formula	symmetry	method	bulk modulus [GPa]	experiment
cubic Ca$_4$Rh$_7$Bi$_6$	Im-3m	DFT-r2SCAN	97	-
rhombohedral Mg$_4$AgAu$_3$	R-3m	DFT-r2SCAN	86	-
rhombohedral LaAl$_3$(BO$_3$)$_4$	R32	DFT-r2SCAN	196	-
cubic PdAu$_7$	Fm-3m	DFT-r2SCAN	158	-
Y5Te4Se	I4/mmm	r2SCAN+rVV10	66	-
tetragonal SrCuIn$_2$Sn	I4mm	SevenNet-0 (machine-learned potential)	42	-
hexagonal BaGa$_5$	P6/mmm	DFT-r2SCAN	45	-
Y5ScAg4	P4/mmm	DFT-r2SCAN	65	-
orthorhombic ScSe$_5$	Cmcm	r2SCAN+rVV10	29	-
tetragonal Ca$_2$ScPd$_3$	P4/mmm	DFT-r2SCAN	72	-
tetragonal Ba$_2$CoGe$_2$O$_7$	P-42$_1$m	r2SCAN+U	83	-
trigonal Bi$_2$In$_2$Se$_5$	P-3m1	r2SCAN+rVV10	31	-
monoclinic Rh$_4$SiAs$_3$	Pm	DFT-r2SCAN	181	-
(N2H5)4(P4O12)	P-1	r2SCAN+rVV10	26	-
Ca3CdO4	Pm-3m	DFT-r2SCAN	123	-
tetragonal CaYON	P4/mmm	DFT-r2SCAN	143	-
Pb2O3	Pnma	DFT-r2SCAN	126	-
SrCO3	R3m	SevenNet-0 (machine-learned potential)	48	SrCO3 (Pnma): bulk modulus 62 GPa (powder, high-pressure X-ray diffraction)
orthorhombic In$_3$BSbAs$_3$	Amm2	PET-OMat-S (machine-learned potential)	54	-
C4H8CoO7	P-1	r2SCAN+U+rVV10	36	-
triclinic C$_{10}$H$_{20}$Cl$_2$CuN$_4$O$_{10}$	P-1	r2SCAN+rVV10	20	-
hexagonal Y$_3$InN$_2$	P6$_3$/mmc	DFT-r2SCAN	107	-
tetragonal Ag$_2$PdF$_4$	I4/mmm	DFT-r2SCAN	48	-
orthorhombic Sc$_4$CSe$_2$	Cmmm	DFT-r2SCAN	69	-
tetragonal ordered Ta$_5$Se$_{0.5}$S$_{1.5}$	P4mm	r2SCAN+rVV10	107	-
Nb4AuIn	Cmmm	DFT-r2SCAN	164	-
orthorhombic Ti$_4$FeRu$_3$	Pmmm	DFT-r2SCAN	209	-
orthorhombic Eu$_2$CdAs$_2$	Cmc2$_1$	r2SCAN+rVV10	47	-
CaPtAl	Pnma	DFT-r2SCAN	90	-
monoclinic tin(IV) bromide	P2$_1$/c	r2SCAN+rVV10	8	-
Sc2MgHf	P4/mmm	DFT-r2SCAN	63	-
BiZn2O3(OH)3	P21/m	r2SCAN+rVV10	92	-